Computed values

Q: What does DFT-LDA give for SbGaSeTe2 in R3m?
A: The volume is 26.8 Å³/atom.

Task: estimate the DFT (PBEsol) result for Ti2Fe2Ir2SnAl in P-4m2 (-1% uniaxial strain along [110]).
Answer: volume 13.8 Å³/atom

Q: What does DFT (PBEsol) give for TaMoIr2 in Pmmm?
A: The volume is 15.1 Å³/atom.

Task: estimate the DFT (PBEsol) result for PtPdSi4 in R-3m.
Answer: volume 16.0 Å³/atom

Q: What does SevenNet-0 (machine-learned potential) give for half-Heusler ZrNiSn?
A: The volume is 19.5 Å³/atom.
Experimentally, it has a volume of 19.04 Å³/atom (diffraction).

Q: What does r2SCAN+rVV10 give for Rb4KH5 in Immm?
A: The volume is 25.5 Å³/atom.

Q: What does SevenNet-l3i5 (machine-learned potential) give for InScN2 in P3m1?
A: The volume is 14.4 Å³/atom.

Task: estimate the PBEsol+D3(BJ) result for HgZn7S7Se in P3m1.
Answer: volume 19.7 Å³/atom